We ran AM05 on LiIrGa2 [Fm-3m] and found that its average volume per atom is 14 Å^3/atom. Experimentally, LiIrGa2 (Fm-3m) has a volume of 13.53 Å³/atom (diffraction).
We ran r2SCAN on NbVCo [Amm2] and found that its average volume per atom is 14 Å^3/atom.
When AlCrSe3 [Cmc21] is calculated with r2SCAN+rVV10, the average volume per atom is 22 Å^3/atom.
When AuNb2Se6 [C2/m] is calculated with r2SCAN+rVV10, the average volume per atom is 23 Å^3/atom.
When hafnium titanate [P2/c] is calculated with r2SCAN+U, the average volume per atom is 11 Å^3/atom.
We ran LDA on AlGa6Zn [P4/mmm] (at 10 GPa) and found that its average volume per atom is 15 Å^3/atom.
We ran PBEsol on NaRuBiSbO6 [R3] (-1.2% biaxial strain in the (0001) plane) and found that its average volume per atom is 13 Å^3/atom.
When ThSi2 [P6/mmm] is calculated with r2SCAN, the average volume per atom is 20 Å^3/atom. As measured, it has a volume of 19.35 Å³/atom (diffraction).
When Pb2I3Br [P-3m1] is calculated with LDA, the average volume per atom is 32 Å^3/atom.
When CoMn2O4 [I41/amd] is calculated with r2SCAN+U, the average volume per atom is 11 Å^3/atom.
When LiTl(BF4)2 [R-3] is calculated with r2SCAN, the average volume per atom is 13 Å^3/atom.
When CoIrMoW [Pmmm] (biaxially strained by +2.4% in the (001) plane) is calculated with PBEsol, the average volume per atom is 14 Å^3/atom.
When SSeTeZn3 [Imm2] (-1.5% [010] uniaxial strain) is calculated with r2SCAN, the average volume per atom is 23 Å^3/atom.
When Pb3Se2Sn2Te3 [R3m] (-1.6% [1-100] uniaxial strain) is calculated with PBEsol0, the average volume per atom is 30 Å^3/atom.
When AsBiLu2 [R-3m] is calculated with MS-PBEl, the average volume per atom is 26 Å^3/atom.
When Ca5Pb3Zn [P63/mcm] is calculated with r2SCAN, the average volume per atom is 30 Å^3/atom.
When AgPt5 [P4/mmm] is calculated with PBEsol, the average volume per atom is 15 Å^3/atom.
We ran r2SCAN on Ag3C4Pt3 [P-3] (spin polarisation off) and found that its average volume per atom is 12 Å^3/atom.
We ran r2SCAN on Ti3Nb3Sn2 [R32] and found that its average volume per atom is 18 Å^3/atom.
When B2 AlIr (+2% [110] uniaxial strain) is calculated with MS1, the average volume per atom is 13 Å^3/atom.
When C26H8F2N4S4 [P-1] is calculated with r2SCAN+rVV10, the average volume per atom is 12 Å^3/atom. In experiments on C26H8F2N4S4 (P-1), the volume is 12.41 Å³/atom (298 K, diffraction).
When Ba2CuPt [R3m] is calculated with PBEsol, the average volume per atom is 35 Å^3/atom.
When SiVY [P4/nmm] is calculated with r2SCAN, the average volume per atom is 19 Å^3/atom.
We ran r2SCAN+rVV10 on Br6SiYb [P-1] and found that its average volume per atom is 35 Å^3/atom.